When Fe₃GaH [Pm-3m, cubic] is calculated with r2SCAN, the net magnetic moment is 1.50 μB per atom.
When cubic barium difluoride (at 2.5 GPa) is calculated with PBE, the volume is 20.1 Å³ per atom. Measurements on BaF2 (Fm-3m) at ambient pressure find a volume of 19.86 Å³/atom (diffraction).
When In substituting for Si (next to 6 Ni and 3 Pd) in Pd3Ni3GeSi2 [P-6] (16.7% In) is calculated with PBE, the density of states within about 0.4 eV of the Fermi level is 0.329 states/eV per atom.
We ran r2SCAN on titanium(II) oxide [P6₃/mmc, hexagonal] and found that its density of states within about 0.2 eV of the Fermi level is 0.398 states/eV per atom and its mean Fermi velocity is 3.624 10⁵ m/s.
We ran PBE on rock-salt lead(II) selenide (+3.6% uniaxial strain along [001]) and found that its volume is 30.8 Å³ per atom. As measured, unstrained PbSe (Fm-3m) has a volume of 28.45 Å³/atom (120 K, diffraction).
We ran r2SCAN+U on Cd₃Mn₂O₅ [R-3m, rhombohedral] and found that its density is 7.17 g/cm³, its energy above competing phases is 14 meV/atom and its states at Fermi level is 0.02 per eV per atom.
When Li4YNiSi3 [P4/nmm] is calculated with PBE, the net magnetic moment is 0.00 μB per atom.
When O3-LiVO₂ (bands: r2scan, kelvin: 600) is calculated with r2SCAN+DMFT on the frontier bands at 600 K, paramagnetic, the paramagnet's gap by DMFT on the frontier bands is 2.2 eV and the paramagnet's lasting local moment along one axis by DMFT on the frontier bands is 2 μB.